Calculated properties

* La-In-Bi compound LaInBi2 [P4/mmm, no. 123]: r2SCAN+rVV10 per-atom electron population of the occupied La(5d) states 2.2, per-atom electron population of the occupied La(4f) states 0.2, La 4f-band center vs. E_F (occupied states) -1.16 eV, per-atom electron population of the occupied In(5s) states 1.4, In 5s-band center vs. E_F (occupied states) -5.02 eV, per-atom electron population of the occupied In(5p) states 1.7
* Ti-Ni-Al compound Ti2NiAl3 [P63/mmc, no. 194]: r²SCAN Curie temperature 306 K, T_ord (mean field) 550 K, Curie-Weiss temperature θ_CW 550 K, magnon bandwidth W 441 meV
* Ag2CdSnSe2Te2 [C2, no. 5]: PET-OMat-S (machine-learned potential) ΔE relative to the Fmm2 configuration -4.287 meV atom⁻¹
* barium palladium scandium oxide (BaPdSc2O6) [P-31m, no. 162]: r²SCAN calculated band gap E_g 2.54 eV
* Imma SiB3(100) on F-43m LiAlGe(110), lattice match 2: r2SCAN+rVV10 with HSE06 band edges VBO (SiB3 relative to LiAlGe) -1.72 eV, CBO (SiB3 relative to LiAlGe) 0.144 eV
* Na2SbBr5 [C2, no. 5]: r2SCAN+rVV10 shifted to the HSE06 gap n_∞ 2.13, ion-clamped dielectric constant 4.53, real part of the complex refractive index at 589 nm 3.00, long-wavelength refractive-index anisotropy 0.172, birefringence at 589 nm 2.116, energy at which direct absorption first reaches 1 per micrometre 2.03 eV
* film of Cmcm HfSi2(010) on Fm-3m Cu(100): r2SCAN+rVV10 work of separation per unit area 4.26 J m⁻², shortest nearest-neighbor distance across the interface 2.38 angstrom, work function of HfSi2 minus that of Cu -0.155 eV
* CdAl4Sb4S [R3m, no. 160], S(Sb), Wyckoff 3a (0, 0, 0.95), at the chemical potential limit that most favors the defect: r2SCAN+rVV10 with HSE06 band edges (remark: further charges may be stable) defect formation energy ΔH_D,q (q = +1, E_F = E_V) 0.34 eV, defect formation energy ΔH_D,q (q = -1, E_F = E_V) 3.11 eV, defect formation energy ΔH_D,q (q = -2, E_F = E_V) 5.20 eV
* Cu3Zn2Si [P63/mmc]: r²SCAN density of states at the Fermi level 0.21 per eV per atom
* CrMnGa [I4mm]: r²SCAN (remark: elastically unstable) volumetric mass density 6.85 g/cm³
* scandium copper silicide (ScCuSi) [Cmcm, no. 63]: r2SCAN+D3(BJ) cell volume per atom 15.5 Å^3/atom
* CoAs2O6 [P-31m], (10-11) surface, ending in O over O and As, from the bulk band edges: r2SCAN+U E_vac − E_CBM 4.88 eV
* V-Mo compound V5Mo3 [Cmmm, no. 65]: r²SCAN absorption cross section per particle volume (C_abs/V) for a small sphere immersed in water, 400 to 700 nm 10 μm²/μm³, absorption cross section per particle volume (C_abs/V) for a small sphere immersed in water, 700 to 1350 nm 4.0 μm²/μm³
* Ba2Zn2Sb2O [P63/mmc]: r2SCAN+rVV10 shifted to the HSE06 gap calculated onset–gap separation (E_onset − E_gap) 0.34 eV, energy at which direct absorption first reaches 10 per micrometre 2.25 eV, α_dir(589 nm) 7.0 per μm, ideal solar cell efficiency η (thickness L = 0.5 μm, direct absorption) 22.6 %
* Ti3GaC2 MAX phase: r2SCAN with spin–orbit coupling (remark: The undoped crystal's own electrons and holes change the coefficient by 10 μV/K or more up to 10²¹ per cm³ at 300 K, up to 10²¹ at 600 K and up to 10²¹ at 900 K, and the second set's often at heavier doping and lower temperature too. Those values hang on the overlap, and on giving electrons and holes the same relaxation time. r2SCAN can close a real gap. HSE06 gives these bands no gap) intrinsic S at 300 K 13 uV/K, intrinsic S at 600 K 21 uV/K, intrinsic S at 900 K 26 uV/K
* Mo-Pd-Cu compound Mo2PdCu [Pmm2, no. 25]: r²SCAN cell volume per atom 14.4 Å^3/atom
* Ru3ZnSi2 [P4/mmm]: r²SCAN shear elastic modulus 109 GPa, Young's modulus (Y) 285 GPa
* R-3m Cs2O(0001) on I41/a BaWO4(112): r2SCAN+rVV10 with HSE06 band edges VBO (Cs2O relative to BaWO4) 5.21 eV, CBO (Cs2O relative to BaWO4) 1.26 eV
* CoZnSb6 [C2/m]: r2SCAN+rVV10 DOS at the Fermi level (SOC included) 0.39 per eV per atom
* Fm-3m KF(100) on Pnma LaBO3(100), lattice match 2: r2SCAN+rVV10 with HSE06 band edges VBO (KF relative to LaBO3) -2.63 eV, CBO (KF relative to LaBO3) -0.962 eV
* gallium sulfide (Ga2S3) [R-3m, no. 166]: HSE06+D3 E_form -0.69 eV atom⁻¹; vs observed: Ga2S3 (Cc): formation enthalpy -516 kJ/mol (298 K, thermochemical tables)
* NbNi2B2 [I4/mmm]: r²SCAN electric field gradient (EFG) V_zz at niobium nuclei -1.82 ×10²¹ V/m², Nb-site field-gradient asymmetry parameter 0.06, magnitude of e²qQ/h at the Nb site 14.1 MHz, highest NQR transition frequency for Nb 2.35 MHz, electric field gradient (EFG) V_zz at nickel nuclei 1.33 ×10²¹ V/m², Ni-site field-gradient asymmetry parameter 0.45
* bixbyite In2O3 [Ia-3, no. 206], F(i)-F(O): HSE (remark: F_i can rearrange into a lower defect) E_bind ((F(O)-F(i))^{+} formed from F(O)^{+} + F(i)^{0}, positive = bound) 0.20 eV, E_bind ((F(O)-F(i))^{0} formed from F(O)^{+} + F(i)^{-}, positive = bound) 0.87 eV
* LaMg3Cu [P21/m]: r²SCAN real part of the dielectric function at 633 nm -13, ε″(633 nm) 18
* silver bismuth molybdenum oxide (AgBiMo2O8) [I-4, no. 82]: r²SCAN highest phonon frequency ω_max 884 1/cm, maximum longitudinal phonon frequency at the Gamma point 878 1/cm, average phonon wavenumber 334 1/cm, Debye temperature Θ_D based on the mean phonon frequency ⟨ω⟩ 642 K, largest gap in the phonon spectrum 308 1/cm, vibrational zero-point energy 62.2 meV atom⁻¹
* Mg2Ga2S5 [P-3m1]: r2SCAN+rVV10 calculated monolayer energy gap 1.94 eV
* copper nickel sulfide (CuNiS2) [P-4m2, no. 115]: r²SCAN Curie-Weiss temperature θ_CW -325 K
* Ag-Zn-Ga compound Ag2Zn7Ga2 [C2/m, no. 12]: r²SCAN C46 -2.1 GPa
* PbCrF4 [I4/mcm]: r2SCAN+U electric field gradient (EFG) V_zz at lead nuclei 4.18 ×10²¹ V/m², Pb-site field-gradient asymmetry parameter 0.00, electric field gradient (EFG) V_zz at chromium nuclei 1.03 ×10²¹ V/m², Cr-site field-gradient asymmetry parameter 0.75, magnitude of e²qQ/h at the Cr site 3.73 MHz, highest NQR transition frequency for Cr 2.03 MHz
* lithium cobalt oxide (LiCo2O4) [P2/m, no. 10], temp. 600 K: r2SCAN+U 50% thermal conductivity accumulation frequency 174 1/cm, 90% thermal conductivity accumulation frequency 467 1/cm
* ordered Ga0.25Al0.75N [Pm, no. 6]: r²SCAN per-atom electron population of the occupied Ga(4s) states 0.7, Ga 4s-band center vs. VBM (occupied states) -6.90 eV, per-atom electron population of the occupied Ga(4p) states 0.9, Ga 4p-band center vs. VBM (occupied states) -2.86 eV, per-atom electron population of the occupied Al(3p) states 0.8, Al 3p-band center vs. VBM (occupied states) -3.02 eV
* Zr8C4O [P-4m2, no. 115]: r²SCAN CIE L* 71, a* 2, CIELAB b* 1, C* value in CIELAB color space 2